First-principles data

[r2SCAN+rVV10] rhombohedral InGaZnO₄ (11-20)/rhombohedral Bi₂Te₃ (0001): work of separation (WoS) = 0.42 J/m^2, shortest nearest-neighbour distance across the interface = 3.04 Å, interface dipole Δ = 0.59 eV
[r²SCAN] KEuPdO3 in C2/m, (001) surface, ending in K over O, from the bulk band edges: E_vac − E_CBM = 2.2 eV
[r2SCAN+rVV10] monoclinic potassium hexabromotellurate: rms displacement of Br along the a axis at 298 K = 0.196 Å, b-axis RMS displacement of Br at 298 K = 0.195 Å, rms thermal displacement of Br atoms parallel to c at 298 K = 0.185 Å
[r2SCAN+U] BaBr₆CsPu in P-31c: average partial charge on cesium by Bader partitioning = 0.88 e, average partial charge on barium by Bader partitioning = 1.58 e, average partial charge on plutonium by Bader partitioning = 1.96 e, average partial charge on bromine by Bader partitioning = -0.74 e
[r²SCAN] AgAuBa₂In in Imm2, -1.2% uniaxial strain along [010]: longest center-to-vertex distance in the Ag coordination polyhedron = 3.007 Å, average lateral strain = 0.406 %
[optPBE-vdW] BTO in Amm2, +3% shear strain between [010] and [001]: strain-induced change in total energy = 0.667 meV per atom, tangential stress = 0.526 GPa
[r²SCAN] Cu₃Nb₂Zn in P6₃/mmc: shear modulus G = 79.0 GPa, Young modulus = 206 GPa, Poisson's coefficient ν = 0.30, ρ = 8.79 g/cm³, hydrostatic bulk modulus = 173 GPa, universal anisotropy factor A_U = 0.01
[r²SCAN] CaO₆SrZr₂ in Cmmm: ΔE_hull = 56 meV per atom, cohesive energy = 6.77 eV per atom, ρ = 4.96 g/cm³
[HSE06] cesium tellurate(010) in Pnma, O-terminated, with Cs₂TeO₂ beneath, from the bulk band edges: surface IP = 7.6 eV
[r²SCAN] Ca2Au3Sn2 in R-3m: intraband plasma frequency = 3.70 eV, √⟨v_F²⟩ = 5.98 ×10⁵ m/s, interconnect figure of merit ρλ = 23.7 ×10⁻¹⁶ Ω m², smallest principal plasma frequency = 3.04 eV, plasma frequency along the direction where it is highest = 3.99 eV, figure of merit ρλ along the optimal transport axis = 20.6 ×10⁻¹⁶ Ω m²
[r²SCAN] CrP4 in Cc: average Bader volume per Cr atom = 10.0 Å³, average Bader volume per P atom = 17.1 Å³
[HSE06] PS in P2₁/c: calculated minimum direct energy gap = 3.29 eV, calculated energy gap including spin-orbit interaction = 3.15 eV
[r2SCAN+U] MgMn₄O₂₂Si₈ in P1: B_0 = 80 GPa
[rMS-RPBEl] Pd₄Sc₃Ti in I4/mmm, +1% biaxial strain in the (001) plane: D(E) averaged from about 0.2 eV below to about 0.2 eV above E_F = 0.832 states/eV per atom
[r2SCAN+rVV10 with dielectric-dependent hybrid r2SCAN band edges] tetragonal CdGeAs₂ (100)/cubic AlAs (100), fit 2 (remark: not checked against measurements): E_v(film) - E_v(substrate) = 0.68 eV, E_c(film) - E_c(substrate) = -1.10 eV
[r²SCAN] GaHfMo in Imma: average partial charge on hafnium by Bader partitioning = 1.26 e, average partial charge on molybdenum by Bader partitioning = -0.61 e, average partial charge on gallium by Bader partitioning = -0.65 e
[r2SCAN + SOC] ordered Zr₀.₇₅Ti₀.₂₅O₂ in I-42m, electrons: Seebeck coefficient at 300 K and a carrier concentration of 1e+18 cm⁻³ = -697 uV/K, Seebeck coefficient at 300 K and a carrier concentration of 1e+19 cm⁻³ = -498 uV/K, Seebeck coefficient at 300 K and a carrier concentration of 1e+20 cm⁻³ = -301 uV/K, Seebeck coefficient at 300 K and a carrier concentration of 1e+21 cm⁻³ = -121 uV/K
[r²SCAN] CaFeOSe in Pnma: largest sphere-integrated spin magnetic moment = 3.03 μ_B, energy of the lowest competing magnetic order relative to the lowest altermagnetic order = -1.7 meV per magnetic atom [experiment: CaFeOSe (Cmc21): ordered moment = 3.52 μB (for Fe, 5 K, powder neutron diffraction)]
[r²SCAN] sodium heptafluoroniobate in P-1, no spin: mean atomic volume = 13 Å³/atom
[revPBE] cubic barium fluoride: optical permittivity ε_opt = 2.28 [experiment: electronic permittivity = 2.15]
[r2SCAN+rVV10] Al₂Ba₂Sb₄Sr in C2/m: ΔE_hull = 15 meV per atom, cohesive energy = 3.70 eV per atom, ρ = 4.99 g/cm³, formation energy E_f calculated with spin–orbit coupling (SOC) = -0.916 eV per atom
[r²SCAN] H₃O₉P₃Sc₂ in P6₃/m: rms atomic displacement of scandium per Cartesian direction at 298 K = 0.114 Å, rms atomic displacement of hydrogen per Cartesian direction at 298 K = 0.190 Å, rms atomic displacement of phosphorus per Cartesian direction at 298 K = 0.110 Å, rms atomic displacement of oxygen per Cartesian direction at 298 K = 0.144 Å
[r2SCAN+U] AsLi₂Ni₃O₈ in R-3: rms thermal displacement of Li atoms parallel to c at 298 K = 0.097 Å, rms displacement of Li perpendicular to c at 298 K = 0.098 Å, rms thermal displacement of Ni atoms parallel to c at 298 K = 0.057 Å, rms displacement of Ni perpendicular to c at 298 K = 0.058 Å, rms thermal displacement of As atoms parallel to c at 298 K = 0.049 Å, rms displacement of As perpendicular to c at 298 K = 0.059 Å
[r2SCAN+rVV10] Al₃Sc (111) bonded to AlF₃ (11−20) (rhombohedral trifluoride type) (remark: this method failed a lab check: a work of adhesion's change between two substrates): interfacial cleavage energy = 0.380 J/m^2, work of adhesion W_ad (at most 2γ_metal) = 0.382 J/m^2, wetting angle θ = 138 deg